Calculated properties

Crystal & Symmetry & System & Theory & Remark & Result & experiment \\
\hline
4H-tin disulfide & - & +1.5% equibiaxial strain in (0001) & evGW0@r2SCAN & - & calculated direct band gap 2.647 eV & unstrained SnS2 (P-3m1): smallest direct gap 2.88 eV (optical measurement) \\
V2B3 on N-terminated diamond(111) & - & - & r2SCAN with HSE06 band edges & this method failed its lab check & electron injection barrier 3.37 eV; hole injection barrier 1.93 eV & - \\
Ti3Pd4Sb4 & I-42m & holes & r2SCAN + SOC & The undoped crystal's own electrons and holes change the coefficient by 10 μV/K or more up to 10¹⁸ per cm³ at 600 K and up to 10¹⁹ at 900 K, and the second set's often at heavier doping and lower temperature too. Those values hang on the gap, and on giving electrons and holes the same relaxation time & highest power factor normalised by the relaxation time at 300 K 20 ×10¹⁰ W/(m K² s); highest power factor normalised by the relaxation time at 600 K 43 ×10¹⁰ W/(m K² s); highest power factor normalised by the relaxation time at 900 K 57 ×10¹⁰ W/(m K² s) & - \\
HgH2SeBr2 & Cmc21 & - & r2SCAN + SOC & - & VB spin splitting 5 meV; valence-band spin-splitting constant 0.08 eV Å; spin-splitting energy ΔE (CB) 0.00 meV; linear spin-splitting coefficient of the conduction band 0.10 eV Å & - \\
breathing pyrochlore LiInCr4S8 & - & - & r²SCAN & - & local magnetic moment on Cr 2.78 μ_B & - \\
Hf3Rh2PdAl3 & P-62m & - & r²SCAN & - & compression modulus 162 GPa & - \\
KH3Se2O8 & P21/c & F_O center, 4e (0.38, 0.22, 0.88), μi from equilibrium with the host's decomposition phases & r2SCAN with HSE06 band edges & - & defect formation energy of the +1 charge state for EF at the valence band edge -1.70 eV; defect formation energy of the 0 charge state for EF at the valence band edge 0.89 eV; defect formation energy of the -1 charge state for EF at the valence band edge 3.69 eV & - \\
potassium nickel(IV) periodate & P312 & - & r²SCAN & - & elastic constant C11 191 GPa; elastic constant C12 72.9 GPa; elastic constant C13 22.6 GPa; elastic constant C33 59.4 GPa; elastic constant C44 17.2 GPa; elastic constant C15 -6.4 GPa & - \\
La2Au15Sn2 & R-3m & - & r²SCAN & - & 450 nm reflectance 51 %; 550 nm reflectance 50 %; 633 nm reflectance 59 %; 650 nm reflectance 60 % & - \\
Ce3Pt3Bi4 & I-43d & - & r2SCAN+rVV10 & - & density 12.1 g cm⁻³ & - \\
Cu2Hg2SiSe5 & C2221 & - & r2SCAN+rVV10 & - & formation energy -0.3 eV/atom & - \\
C13H11BrN2O & P-1 & - & r2SCAN+rVV10 & - & CBM effective mass 12.00 m_0 & - \\
TiCo2Al3 & P4/mmm & - & r²SCAN & - & elastic constant C11 254 GPa; elastic constant C12 83.0 GPa; elastic constant C13 109 GPa; elastic constant C33 218 GPa; elastic constant C44 142 GPa; elastic constant C66 120 GPa & - \\
AcThZn2SiAsO2 & P4mm & - & HSE06 & - & magnetic moment per atom 0.0 μB per atom & - \\
Y3Co11B4 & P6/mmm & - & r²SCAN & - & energy above the hull (EAH) 46 meV atom⁻¹; atomisation energy per atom 5.23 eV/atom; density 7.49 g cm⁻³ & - \\
Ti2VPd(001) slab & P4/mmm & terminated by Pd over Ti & r²SCAN & - & work function φ 4.4 eV & - \\
Na4Pt3 & P6/mmm & - & r²SCAN & - & plasma frequency 4.98 eV; RMS Fermi velocity 7.86 ×10⁵ m/s; bulk resistivity × electron mean free path 17.4 ×10⁻¹⁶ Ω m²; plasma frequency along the direction where it is lowest 3.68 eV; largest principal value of ωp 5.52 eV; ρ × λ (best axis) 15.0 ×10⁻¹⁶ Ω m² & - \\
LiNpTiS4 & Imma & - & r²SCAN & - & magnetic moment per atom 0.6 μB per atom & - \\
HfZrI4Cl2 & C2 & 1:1 superlattice & rev-vdW-DF2 & - & calculated bandgap energy 0.0 eV & - \\
NbCoAl2 & P4/mmm & - & r²SCAN & - & formation energy -0.5 eV/atom & - \\
Ca2Pt7GaSi3 & I-4m2 & As substituting for Si (5-fold site), 1 in 6 & GGA-PBEsol & - & average DOS within approximately ±0.4 eV of the Fermi level 0.323 states/eV per atom & - \\
Gd2WO6 & P212121 & - & HSE06 & - & calculated bandgap energy 5.0 eV & - \\
YPu2F8 & C2/m & - & r2SCAN+U & - & μ0M 0.69 T; electron spin polarisation at εF 100 % & - \\
TiCrMn2 & Fm-3m & - & r²SCAN & - & ε2 at 0.5 eV excluding the intraband (Drude) term 69; ε2 at 0.75 eV excluding the intraband (Drude) term 27; ε2 at 1 eV excluding the intraband (Drude) term 27; ε2 at 1.25 eV excluding the intraband (Drude) term 20; ε2 at 1.5 eV excluding the intraband (Drude) term 21; ε2 at 2 eV excluding the intraband (Drude) term 19 & - \\
Cu2SnF8 & C2/m & - & r2SCAN shifted to the HSE06 gap & - & direct absorption onset at α = 1 μm⁻¹ 4.41 eV; calculated E_onset − Eg 0.40 eV; direct absorption onset at α = 10 μm⁻¹ 4.46 eV; direct-transition absorption coefficient α(589 nm) 0.00 per μm; ideal PCE at 0.5 μm absorber thickness (direct transitions only) 0.0 % & - \\
C8H5BF3IO4 & P-1 & - & HSE06 & - & calculated bandgap energy 4.3 eV & - \\
Pt2Cu2Au & Cmmm & - & r²SCAN & - & interband ε2 averaged over 800–2500 nm 44 & - \\
Pb4CGe3 & P-4m2 & - & rev-vdW-DF2 & without LO-TO splitting & top zone-centre optical mode 354 1/cm & - \\
zinc selenide & - & W_Zn center, growth conditions most conducive to defect formation & r2SCAN with HSE06 band edges & - & E_form (EF at midgap) 3.44 eV & - \\
Ta2FeCo & Amm2 & - & r²SCAN & - & Re εr at 633 nm wavelength 7.5; imaginary permittivity ε″ at 633 nm 30 & - \\
Cs2HgPb & Cmcm & - & r2SCAN + SOC & - & VB spin splitting 0.00 meV; valence-band spin-splitting constant 0.00 eV Å; spin-splitting energy ΔE (CB) 0.00 meV; linear spin-splitting coefficient of the conduction band 0.00 eV Å & - \\
NiCu3Ga2 & C2/m & - & r²SCAN & - & plasma frequency 6.29 eV; RMS Fermi velocity 7.62 ×10⁵ m/s; bulk resistivity × electron mean free path 9.74 ×10⁻¹⁶ Ω m²; plasma frequency along the direction where it is lowest 5.43 eV; largest principal value of ωp 6.99 eV; ρ × λ (best axis) 8.17 ×10⁻¹⁶ Ω m² & - \\